r2SCAN+U gives RbTl2PuI6 [R3] a formation energy per atom of -1.24 eV atom⁻¹. r2SCAN+U gives Cs2CrF6 [Fm-3m] a first-neighbor distance r(Cr–F) of 1.83 Å and a first-neighbor distance r(Cs–F) of 3.19 Å. BEEF-vdW gives mullite-type PbAlO(BO3) an a-axis lattice constant of 7.037 Å, a b-axis lattice constant of 5.833 Å and a c-axis lattice parameter of 8.231 Å. In experiments on it, a = 6.921, b = 5.713, c = 8.021 Å (295 K, powder neutron diffraction, on the paper's own axes). r2SCAN+U gives MnScWO6 [P4_2nm] (remark: has imaginary modes; without LO-TO splitting) a highest optical phonon frequency at Γ of 855 cm^-1. DFT (PBEsol) gives the Ag8Sb(100) surface [I4/mmm] (film thickness 8.7 Å) a work function Φ of 4.32 eV. r2SCAN meta-GGA gives ScHf6Zr [Amm2] a formation energy per atom of 0.00 eV atom⁻¹. r2SCAN meta-GGA gives Mg5RhCu4 [P4/mmm] a formation energy per atom of -0.16 eV atom⁻¹. r2SCAN meta-GGA predicts that the (110) surface of KFe2GeN [Cmcm] has a work function Φ of 2.77 eV. r2SCAN meta-GGA predicts that NiRuSi [Pnma] has a formation energy per atom of -0.45 eV atom⁻¹. r2SCAN+D3(BJ) gives a neutral Se-on-Al antisite (site 1 of 2) in ZnAl2SeTe3 [P1] (35-atom cell, from the pure elements) (remark: doubtful: it includes the strain energy of another functional's geometry) an E_f of 3.25 eV. r2SCAN meta-GGA predicts that ZnBeS2 [Cm] (300 K) has a frequency below which phonons contribute 50% of κ_L of 56 cm^-1 and a frequency below which phonons contribute 90% of κ_L of 143 cm^-1. r2SCAN meta-GGA gives the (001) surface of MoPt2-type VPt2 [Immm] (ending in Pt over V) an isotropic surface stress f (tensile positive) of 3.1 N/m.